Simulation summary

Compound, Space group, System, Functional, Result, experiment
orthorhombic SrScZn₄, "Pmmm, #47", -, PBEsol, frequency of the lowest Γ-point optical mode (negative values denote imaginary frequencies) 85.17 cm-1, -
monoclinic La₂IrPd, "P2₁/m, #11", -, PET-MAD-S 1.6 (machine-learned potential), frequency of the lowest Γ-point optical mode (negative values denote imaginary frequencies) 43.37 cm-1, -
hexagonal YHfPt₄Ga₂, "P6̄m2, #187", -, PET-OMat-S (machine-learned potential), frequency of the lowest Γ-point optical mode (negative values denote imaginary frequencies) 56.56 cm-1, -
argutite (germanium dioxide), -, sheared by +1.8% between the [001] and [100] axes, SOGGA, frequency of the lowest Γ-point optical mode (negative values denote imaginary frequencies) 149.1 cm-1; average high-frequency dielectric constant 4.385; mean long-wavelength refractive index 2.094, "unstrained GeO2 (P42/mnm): electronic permittivity 4.1 (in the basal plane); unstrained GeO2 (tetragonal, rutile, P42/mnm): refractive index 2.05"
orthorhombic Ba₂WO₅, "Pnma, #62", "ε_[100] = +2.4%, uniaxial", r²SCAN, frequency of the lowest Γ-point optical mode (negative values denote imaginary frequencies) -48.89 cm-1; average high-frequency dielectric constant 4.177; mean long-wavelength refractive index 2.044, -
monoclinic TiHfTaGe₆, "P2, #3", 1.5 GPa, r²SCAN, frequency of the lowest Γ-point optical mode (negative values denote imaginary frequencies) 84.84 cm-1, -
tetragonal SNF, "P4̄2₁c, #114", -, PET-MAD-S 1.6+D3(BJ) (machine-learned potential), frequency of the lowest Γ-point optical mode (negative values denote imaginary frequencies) 53.19 cm-1, -
tetragonal Cd₃PtAu₂, "P4/mmm, #123", -, PET-OMAD-S (machine-learned potential), frequency of the lowest Γ-point optical mode (negative values denote imaginary frequencies) 43.72 cm-1, -